Simulation summary

Crystal  Symmetry  Case  Functional  Result  experiment
AuNiO2  P63/mmc  on the lattice of AuRhO2  DFT-HSE06  lowest optical phonon at the zone centre (negative if imaginary) -496.7 cm⁻¹  -
ordered Rb0.5Na0.5In2  P6/mmm  -  DFT-r2SCAN  interband ε2 (3 eV) 9.4; interband ε2 (5 eV) 3.1  -
AgAuTe2  C2/m  -  r²SCAN+rVV10  formation energy 0.0 eV per atom  -
Sc2RuIn  P4/mmm  -  DFT-r2SCAN  volume 19 Å³ per atom  volume 19.23 Å³/atom (293 K, diffraction)